{"compound": "Sr2AgN", "space_group": "R3m", "method": "r2SCAN+rVV10", "ΔE(VB1–VB2) [eV]": 0.59}
{"compound": "Tb4FeCr3O12", "space_group": "P-1", "system": "temperature: 300", "method": "Boltzmann equation in r2SCAN+rVV10", "⟨Γ/ω⟩ (phonon BTE, r2SCAN, 300 K) [%]": 1.68, "wave-like tunneling fraction of the lattice thermal conductivity at 300 K from the Boltzmann transport equation with r2SCAN [%]": 5.29}
{"compound": "CuMnGaS3", "space_group": "Cm", "method": "r2SCAN and HSE06", "remark": "signs depend on the cell's orientation", "piezoelectric strain constant d31 [pC/N]": 1.1, "piezoelectric strain constant d32 [pC/N]": -0.3, "piezoelectric strain constant d33 [pC/N]": -1.6, "piezoelectric strain constant d35 [pC/N]": -2.3}
{"compound": "MgB2O4", "space_group": "C2/c", "method": "DFT (r2SCAN)", "electron effective mass for density of states calculations [m_e]": 0.58, "300 K effective density of conduction-band states NC [cm^-3]": 1.1e+19, "energy separation to the next conduction band [eV]": 0.90, "effective mass of a hole (m*h) [m_e]": 3.8, "hole DOS mass mdh [m_e]": 10, "valence band effective density of states Nv at 300 K [cm^-3]": 8.1e+20}
{"compound": "NaAgHfCl6", "space_group": "P-31c", "method": "r2SCAN+rVV10", "Pugh ratio (K/G)": 2.62, "longitudinal elastic wave velocity (vl) [km/s]": 3.12, "transverse sound velocity [km/s]": 1.57, "vm [km/s]": 1.76, "Debye temperature (ΘD) [K]": 179, "theoretical minimum κL [W/m-K]": 0.41}
{"compound": "Ti3RhPtIn3", "space_group": "P-6", "method": "DFT (r2SCAN)", "maximum ρλ over the transport axes [×10⁻¹⁶ Ω m²]": 49.9, "transport spin polarization Pt [%]": 3}
{"compound": "BaSr2O3", "space_group": "P-3m1", "system": "Ni_Sr center", "method": "r2SCAN with HSE06 band edges", "trap level Et − Ev (+/0) [eV]": 0.97, "trap depth Ec − Et (+/0) [eV]": 3.19, "trap level Et − Ev (0/-) [eV]": 3.06, "trap depth Ec − Et (0/-) [eV]": 1.09, "trap level Et − Ev (-/2-) [eV]": 3.82, "trap depth Ec − Et (-/2-) [eV]": 0.33}
{"compound": "Pb3Mg3(TeO6)(PO4)2", "space_group": "P321", "system": "electron transport", "method": "HSE06 with spin–orbit coupling", "thermopower at 900 K for a doping level of 1e+18 cm⁻³ [μV/K]": -568, "thermopower at 900 K for a doping level of 1e+19 cm⁻³ [μV/K]": -371, "thermopower at 900 K for a doping level of 1e+20 cm⁻³ [μV/K]": -184, "thermopower at 900 K for a doping level of 1e+21 cm⁻³ [μV/K]": -40}
{"compound": "Ga4In2As5Sb", "space_group": "P3m1", "method": "hybrid DFT (HSE06)", "calculated Eg [eV]": 0.00}
{"compound": "YPd4AuAl2", "space_group": "I4/mmm", "method": "DFT (r2SCAN)", "unscreened Drude plasma energy [eV]": 4.10, "lowest of the three principal unscreened plasma energies [eV]": 2.84, "first (lowest) plasmon energy [eV]": 12.23, "total solar absorptance of an opaque surface [%]": 43, "visible light transmission (VLT) through a 10 nm film [%]": 24, "hyperbolic spectral bandwidth Δ(ħω) [eV]": 0.00}
{"compound": "Tl2Sn(BO3)2", "space_group": "R-3m", "method": "r2SCAN+rVV10 shifted to the HSE06 gap", "long-wavelength refractive index": 1.98, "ε_inf": 3.93, "n at 589 nm": 2.03, "optical birefringence (λ → ∞)": 0.097, "Δn(589 nm)": 0.108, "Abbe number Vd": 29}
{"compound": "Mg3HgSe4", "space_group": "Pmn21", "system": "Se vacancy, site 2a at 0 0.18 0.37", "method": "r2SCAN+rVV10 with HSE06 band edges", "remark": "further charges may be stable", "trap level Et − Ev (2+/0) [eV]": 1.22, "trap depth Ec − Et (2+/0) [eV]": 1.35}
{"compound": "L12 Pt3Ag", "space_group": "Pm-3m", "system": "(001)-plane biaxial strain: +2.4%", "method": "DFT (r2SCAN)", "volume [A^3/atom]": 15.8, "lab value": "unstrained Pt3Ag (Pm-3m): volume = 14.83 Å³/atom (diffraction)"}
{"compound": "TiOsTl2", "space_group": "F-43m", "method": "LAK", "E_f [eV per atom]": 0.86}
{"compound": "MgZn3O4", "space_group": "Pmn21", "method": "DFT (r2SCAN)", "C11 [GPa]": 207, "C12 [GPa]": 122, "C13 [GPa]": 108, "C22 [GPa]": 206, "C23 [GPa]": 108, "C33 [GPa]": 205}
{"compound": "InGeTaO6", "space_group": "P-31c", "system": "electron transport", "method": "HSE06 with spin–orbit coupling", "peak thermoelectric power factor per relaxation time at 300 K for a thermopower magnitude of 100 μV/K or more [×10¹⁰ W/(m K² s)]": 2.6, "peak thermoelectric power factor per relaxation time at 600 K for a thermopower magnitude of 100 μV/K or more [×10¹⁰ W/(m K² s)]": 24}